Simulation summary

compound; space group; case; functional; remark; enthalpy of formation [eV atom⁻¹]; measured
Al₂Ru; Fddd; -; r2SCAN meta-GGA; -; -0.77; -
AuCdTi₄; Pmmn; 2/2 SL; GGA-PBEsol; doubtful: it relaxed to a cell whose proportions differ from the given one's by over 8%; -0.21; -
TiBaAs₂O₈; C2/m; -; r2SCAN meta-GGA; -; -2.32; -
ZrAgCl₅; C2/c; -; r²SCAN+rVV10; -; -1.67; -
tellurium(IV) oxide; C2/c; -; r²SCAN+rVV10; -; -1.11; TeO2 (P43212): formation enthalpy -322.7 kJ/mol (298.15 K)
Pt₄AsP₆N; P1; -; HSE06 hybrid DFT; -; -0.58; -
In₄P₂AsSb; P3m1; -; PET-OMat-S (machine-learned potential); -; -0.16; -
C18H22Br4Hg2S2; P-1; -; r²SCAN+rVV10; -; -0.13; -
TaIn₂TlCl₈; P-1; -; r²SCAN+rVV10; -; -1.35; -
MgZnO2; Imma; -; HSE06 hybrid DFT; -; -2.11; -
La₃SbTe₂; P-3m1; -; r²SCAN+rVV10; -; -1.76; -
Al₄YIn; P-3m1; -; GGA-PBEsol; -; -0.23; -
WTi₂B₂C₂; R-3m; -; r2SCAN meta-GGA; -; -0.72; -
osmium sesquisilicide; Pbcn; -; r²SCAN0; -; -0.64; formation enthalpy -49.5 kcal/mol (298 K)
Nb₂Hf₃Sc; P-62m; -; r2SCAN meta-GGA; -; 0.13; -
monoclinic boron trisulfide; -; -; HSE06 hybrid DFT; -; -0.47; formation enthalpy -60.4 kcal/mol (298.15 K, crystalline)